Computed values

compound	space group	system	measured	functional	remark	result
orthorhombic Gd1 O5 Ti2	Pbam	-	-	r2SCAN+U shifted to the HSE06 gap	-	computed absorption onset relative to the band gap 0.27 eV; photon energy hν at the 10 per micron onset of direct absorption 2.17 eV; direct optical absorption coefficient α at λ = 589 nm 9.6 per μm; limiting efficiency of a 0.5-micrometre-thick solar cell based on the direct absorption spectrum 22.0 %
monoclinic C₂₁H₁₆N₂O	Cc	-	-	r2SCAN+rVV10	-	mean atoms-in-molecules (AIM) basin volume for C 10.4 Å³; mean atoms-in-molecules (AIM) basin volume for H 6.2 Å³; mean atoms-in-molecules (AIM) basin volume for O 15.6 Å³; mean atoms-in-molecules (AIM) basin volume for N 14.0 Å³
VRh	Cmmm	-	-	SevenNet-0 (machine-learned potential)	-	softest optical mode frequency at q = 0 (negative if unstable) 61.64 cm^-1
monoclinic Ge2 Mg1 O6 Sn1	C2/c	-	-	hybrid DFT (HSE06)	-	computed minimum vertical gap between the valence and conduction bands 3.16 eV; computed band gap including spin-orbit coupling 3.04 eV; computed minimum direct band gap with spin-orbit coupling 3.15 eV
La2Pt2Hg	Immm	on the lattice of La2Pt2Zn	-	SevenNet-0 (machine-learned potential)	doubtful: it relaxed to a cell whose proportions differ from the given one's by over 8%	softest optical mode frequency at q = 0 (negative if unstable) 28.79 cm^-1
orthorhombic ordered SrRu₂Si₀.₅Ge₁.₅	Amm2	-	-	PET-OMat-S (machine-learned potential)	-	transverse wave speed cT in a polycrystalline solid 2.742 km s⁻¹; Debye temperature from elastic constants 335.4 K
y-Y₂Si₂O₇	-	at 300 kelvin	-	DFT (r2SCAN)	-	upper cut-off frequency enclosing 50% of the integrated spectral thermal conductivity κ(ω) 66 cm^-1; upper cut-off frequency enclosing 90% of the integrated spectral thermal conductivity κ(ω) 165 cm^-1
hexagonal Ge1 La1 Pt1	P-6m2	-	-	DFT (r2SCAN)	-	(ρλ)_max (worst transport axis) 84.9 ×10⁻¹⁶ Ω m²
Hf3Ru2Ag	P4/mmm	-	-	DFT (r2SCAN)	-	DOS at EF with SOC 0.42 per eV per atom
tetragonal La1 Pd2 Sb2	P4/nmm	-	-	DFT (r2SCAN)	-	La-site Vzz 0.80 ×10²¹ V/m²; La-site field-gradient asymmetry parameter 0.00; magnitude of the La quadrupole coupling constant 3.97 MHz; highest La NQR frequency 0.851 MHz
orthorhombic Al1 S5 Sr2 Y1	Cmc2₁	-	-	DFT (r2SCAN)	-	highest linear electro-optical (Pockels) coefficient 1.64 pm/V; (n³r)_max 17.1 pm/V; largest electro-optic n³r normalised to the permittivity along the field 1.40 pm/V
rhombohedral B6 Bi1 Fe1 O18 Sr6	R-3	-	-	r2SCAN+U	-	boron 2p occupation number per atom 1.0; centre of gravity of the occupied B 2p states with respect to the top of the valence band -4.43 eV; oxygen 2p occupation number per atom 5.1; centre of gravity of the occupied O 2p states with respect to the top of the valence band -2.79 eV
orthorhombic Co1 Ir2	Pnma	-	-	DFT (r2SCAN)	-	computed energy gap 0.00 eV
FrNiI3	P63/mmc	-	-	r2SCAN+U+rVV10	-	formation energy relative to the convex hull 0.0 meV atom⁻¹; density 5.82 g/cm³; formation energy with SOC -0.861 eV/atom
monoclinic Al2 Ba3 Si4	C2/m	-	-	DFT (r2SCAN)	-	shear modulus 36.5 GPa; E 88.1 GPa; Poisson ratio 0.21; density 4.08 g/cm³; bulk modulus 49.3 GPa; universal anisotropy 0.52
triclinic SrZn(OH)₄·H₂O	P-1	n-type carriers	-	r2SCAN + spin-orbit coupling	-	absolute Seebeck coefficient S(T = 600 K) at doping level N = 1e+18 cm⁻³ -485 uV/K; absolute Seebeck coefficient S(T = 600 K) at doping level N = 1e+19 cm⁻³ -290 uV/K; absolute Seebeck coefficient S(T = 600 K) at doping level N = 1e+20 cm⁻³ -118 uV/K
ZrO2	-	B migration by the interstitial mechanism, monoclinic, charge +3	-	RPA+ on r2SCAN's orbitals	this method missed its lab check	barrier height for migration in the [0 0 1] direction 0.59 eV
tetragonal Ir2 Mn1 Ti3	P4/mmm	-	-	DFT (r2SCAN)	-	DOS at EF with SOC 0.76 per eV per atom; cohesive energy with SOC 5.71 eV/atom
C15 HfV2	Fd-3m	-	volume 16.54 Å³/atom (diffraction)	rMS-RPBEl	-	mean atomic volume 16.1 Å3/atom
orthorhombic Cu1 Sr1 Te3 Y1	Cmcm	free holes	-	HSE06 + spin-orbit coupling	-	(PF/τ)_max (300 K) 4.1 ×10¹⁰ W/(m K² s); (PF/τ)_max (600 K) 13 ×10¹⁰ W/(m K² s); (PF/τ)_max (900 K) 22 ×10¹⁰ W/(m K² s)
amorphous Ge28Te60Se12	-	-	-	r2SCAN+rVV10	a learned potential made the glass	harmonic cV at 100 K 0.182 kJ/(kg K); harmonic cV at 150 K 0.206 kJ/(kg K); harmonic cV at 200 K 0.217 kJ/(kg K); harmonic cV at 250 K 0.223 kJ/(kg K); harmonic cV at room temperature 0.226 kJ/(kg K); harmonic cV at 400 K 0.230 kJ/(kg K)
rhombohedral ordered In₀.₅Al₀.₅Sb	R3m	Mg-on-In substitution	-	DD-RSH-CAM	-	acceptor level (0/-1) above Ev 0.03 eV; acceptor level (0/-1) below Ec 1.20 eV
hexagonal ordered InTe₀.₅Se₀.₅	P-6m2	P-6m2 chemical order, 0% hetero-pairs	-	PET-MAD-S 1.6+D3(BJ) (machine-learned potential)	-	formation enthalpy -0.55 eV/atom
monoclinic Au1 Mg1 Se2 Tl1	P2/c	-	-	r2SCAN+rVV10	-	Se-site Vzz 19.3 ×10²¹ V/m²; Se-site field-gradient asymmetry parameter 0.25